Simulation summary

Ti3C2N in Immm / DFT-r2SCAN / phonon free energy F_ph(50 K) 81 meV per atom / phonon free energy F_ph(100 K) 80 meV per atom / phonon free energy F_ph(200 K) 76 meV per atom / phonon free energy F_ph(298 K) 66 meV per atom / phonon free energy F_ph(600 K) 1 meV per atom / phonon free energy F_ph(1000 K) -139 meV per atom
zirconium manganese silicide ZrMn2Si2 in #139 / r2SCAN + spin-orbit coupling / spin magnetisation 0.71 T
TaV5Sn2 intermetallic in #115 / DFT-r2SCAN / energy above the ground-state hull 55 meV per atom / atomisation energy per atom 4.83 eV atom⁻¹ / ρ_calc 8.66 g/cc / spin-orbit-corrected formation energy per atom -0.103 eV atom⁻¹
CaPbSe2 in R-3m / HLE17 / hole effective mass (harmonic mean over directions) 0.379 m_e
strontium rhodium tin arsenide SrRh6Sn3As in #187 / PET-OMAD-S (machine-learned potential) / stiffness matrix element C44 80.78 GPa / VRH Poisson's ratio 0.314 / polycrystalline P-wave velocity 4.920 km s⁻¹ / v_t (polycrystal) 2.563 km s⁻¹ / Debye temperature from elastic wave velocities 329.5 K
NaI·2H2O in #2, negative charge carriers (e⁻) / HSE06 + spin-orbit coupling / max. power factor/τ (T = 300 K) 2.6 ×10¹⁰ W/(m K² s) / max. power factor/τ (T = 600 K) 7.1 ×10¹⁰ W/(m K² s) / max. power factor/τ (T = 900 K) 13 ×10¹⁰ W/(m K² s)
CuPb3 intermetallic in #64, spin polarisation off / r2SCAN+rVV10 / ρ_calc 11.20 g/cc / atomisation energy per atom 3.25 eV atom⁻¹ / Fermi-level density of states 0.466 per eV per atom
Ca3NBr3 in #11, (001) facet / DFT-r2SCAN / surface ionization potential 5.75 eV
Au7P10I in #162 / DFT-r2SCAN / mean on-site force constant Φ_ii of Au 104 N/m / mean on-site force constant Φ_ii of P 240 N/m / mean on-site force constant Φ_ii of I 32 N/m
SrSiN2 in #33 / DFT-HSE06 / calculated energy gap 4.33 eV; vs experimental value: SrSiN2 (P21/c): band gap = 4.2 eV (powder, diffuse reflectance)
KBe2B3O7 in #15 / DFT-r2SCAN / density of states effective mass for electrons 0.58 m_e / CB effective density of states at room temperature 1.1e+19 cm^-3 / energy offset of the second conduction band from the first 0.95 eV / effective mass of a hole (m*_h) 4.1 m_e / density of states effective mass of holes 6.9 m_e / effective density of states for holes at room temperature 4.6e+20 cm^-3
Y3Ga9Al2 intermetallic in #71 / DFT-r2SCAN / modulus of elasticity in shear 40.2 GPa / Young modulus 103 GPa / ν 0.28 / ρ_calc 6.00 g/cc / hydrostatic bulk modulus 78.8 GPa / universal anisotropy index A^U 0.30
Cs8CrO5(N3)3F in #5, (010) facet, spin polarisation off / DFT-r2SCAN / surface formation energy 0.12 J/m²
sodium calcium cobalt chloride Na2CaCoCl6 in #146 / r2SCAN+U / E_form -1.94 eV atom⁻¹
Fe3O2F4 in #12 / r2SCAN+U / density of states effective mass for electrons 21 m_e / CB effective density of states at room temperature 2.5e+21 cm^-3 / energy of the next same-spin conduction band above the lowest conduction band 0.15 eV / energy distance to the bottom of the conduction band of opposite spin 0.09 eV / effective mass of a hole (m*_h) 20 m_e / density of states effective mass of holes 14 m_e
Al4SnSiTe2 in #82, fixed Al4SnSiSe2 cell / mBJ / effective mass of electrons 0.34 m_e
Bi6ZnO8(SO4)2 in #5 / DFT-r2SCAN / Fröhlich polaron constant α of conduction electrons 3.05 / electron polaron binding energy E_p 139 meV / m*_pol (electron) 1.4 m_e / Fröhlich electron-phonon coupling parameter for holes 6.43 / mean energy of the longitudinal polar phonons 44 meV
Na2ZnGeBr6 in #146 / r2SCAN+rVV10 / cell volume per atom 29.4 Å³ per atom
strontium iron aluminum oxide Sr2FeAlO5 in #36 / r2SCAN+U shifted to the HSE06 gap / real part of the refractive index for E ∥ a at 589 nm 1.99 / refractive index n_b at 589 nm 1.95 / refractive index at 589 nm for light polarized along c 1.89
strontium gallium silicide SrGaSi in #187 / DFT-r2SCAN / electric field gradient V_zz at Sr 1.29 ×10²¹ V/m² / quadrupole asymmetry parameter for strontium 0.00 / modulus of the strontium nuclear quadrupole coupling e²Qq/h 9.48 MHz / max. NQR freq. (Sr) 1.58 MHz / electric field gradient V_zz at Ga 0.67 ×10²¹ V/m² / quadrupole asymmetry parameter for gallium 0.00
ordered Sn0.5Ge0.5Se in #26, evaluated at temperature T = 300 K / r2SCAN+rVV10 / cubic anharmonicity of the forces at classical thermal amplitudes as a percentage of the harmonic term 21 / percentage contribution of four-phonon processes to the scattering of heat-carrying phonons 13 / Wigner coherence term as a percentage of total κ_L 4
TlAg(BF4)2 in #148 / r2SCAN + spin-orbit coupling / spin-orbit-induced spin splitting in the valence band 0.00 meV / valence-band spin-splitting constant 0.00 eV Å / spin-splitting energy ΔE (CB) 0.00 meV / spin-splitting strength α in the conduction band 0.00 eV Å
lanthanum yttrium scandium phosphide LaY2ScP4 in #10 / DFT-r2SCAN (remark: metallic, and in good metals electrons carry most of the heat) / ratio of bulk to shear moduli (K/G) 1.49 / v_l 6.16 km s⁻¹ / transverse sound velocity 3.66 km s⁻¹ / average speed of sound 4.05 km s⁻¹ / Θ_D 423 K / κ_L,min 0.92 W m-1 K-1
lanthanum copper oxide La2Cu2O5 in #55, O 1s, reference: IrO2, in space group 136 / DFT-r2SCAN / core-electron binding energy (CEBE) measured from the VB top 528.72 eV / core-electron binding energy shift (ΔCEBE) -1.28 eV / initial-state contribution to the core-level shift -2.07 eV / core-level shift due to final-state effects 0.78 eV